Formula	Space group	Case	experimental value	Functional	Remark	Result
ordered MoSe1.25Te0.75	Cm	substitutional sulfur impurity at the selenium site (site 1 of 5), 20% S	-	HSE06+D3(BJ)	-	calculated maximum gap around the Fermi energy 1.148 eV; calculated HOMO-LUMO gap 1.148 eV
AsFrSe3	P21	neutral selenium-on-arsenic antisite, 30-atom cell	-	HSE	doubtful	calculated maximum gap around the Fermi energy 0.988 eV
ordered MgSn0.5Si0.5N2	I-42m	-	-	TASK	-	calculated maximum gap around the Fermi energy 2.434 eV; calculated HOMO-LUMO gap 2.434 eV
ordered Cd1.5Zn0.5SnO4	Imm2	neutral cadmium-on-tin antisite, 28-atom cell	-	HSE	-	calculated maximum gap around the Fermi energy 1.399 eV; calculated HOMO-LUMO gap 0.000 eV; total spin moment m_s of the cell 2 μ_B; maximum spin magnetic moment on a single atom 0.383 μ_B
As2FeO	Pmc21	-	-	HSE	-	calculated maximum gap around the Fermi energy 1.536 eV; calculated HOMO-LUMO gap 1.536 eV; maximum spin magnetic moment on a single atom 3.513 μ_B
SSe2	P21	neutral sulfur-on-selenium antisite (site 1 of 2), 48-atom cell	-	B3PW91	-	calculated maximum gap around the Fermi energy 2.626 eV; calculated HOMO-LUMO gap 2.626 eV
BaCa2MgSe4	Cmcm	Te substituting for Se (next to 4 Ca), 1 in 16	-	B1WC	-	calculated maximum gap around the Fermi energy 2.703 eV; calculated HOMO-LUMO gap 2.703 eV
gallium aluminum nitride (Ga2Al5N7)	Imm2	-	-	optB86b-vdW	-	calculated maximum gap around the Fermi energy 3.199 eV; calculated HOMO-LUMO gap 3.199 eV
C6Cd2N6Ru	P-31m	substitutional mercury impurity at the cadmium site, 1 in 6	-	r²SCAN	-	calculated maximum gap around the Fermi energy 2.624 eV; calculated HOMO-LUMO gap 2.624 eV
ordered SrS0.25Se0.75	P2/c	substitutional chlorine impurity at the selenium site (site 3 of 3), 1 in 12	-	HSE	-	calculated maximum gap around the Fermi energy 3.091 eV; calculated HOMO-LUMO gap 0.000 eV
AgCu2PS4	Pmn21	substitutional antimony impurity at the phosphorus site, 1 in 4	-	GW (G0W0@r²SCAN)	-	calculated maximum gap around the Fermi energy 1.402 eV; calculated HOMO-LUMO gap 1.402 eV
antiferrodistortive strontium titanate	-	substitutional carbon impurity at the oxygen site (4-fold site), 1 in 24	undoped SrTiO3 (I4/mcm): band gap 3.2 eV (single crystal, 4.2 K, spectroscopic ellipsometry)	RS-DDH	-	calculated maximum gap around the Fermi energy 2.482 eV; calculated HOMO-LUMO gap 2.482 eV; total spin moment m_s of the cell 2 μ_B; maximum spin magnetic moment on a single atom 1.069 μ_B
InGa3P3As	Amm2	-	-	r²SCAN+rVV10	-	calculated maximum gap around the Fermi energy 1.356 eV; calculated HOMO-LUMO gap 1.356 eV
Mg2SiO4	Fd-3m	Hf substituting for Mg, 1 in 8	undoped Mg2SiO4 (forsterite, Pnma): band gap 8.7 eV (300 K, normal-incidence specular reflectance)	HSE	-	calculated maximum gap around the Fermi energy 4.838 eV; calculated HOMO-LUMO gap 1.846 eV
BrO4Y3	Cmcm	substitutional iodine impurity at the bromine site, 16.7% I	-	HSE	-	calculated maximum gap around the Fermi energy 5.746 eV; calculated HOMO-LUMO gap 5.746 eV
silver copper tantalum telluride (Ag2CuTaTe4)	P-42m	substitutional cadmium impurity at the copper site, 1 in 4	-	HSE	-	calculated maximum gap around the Fermi energy 1.769 eV; calculated HOMO-LUMO gap 0.000 eV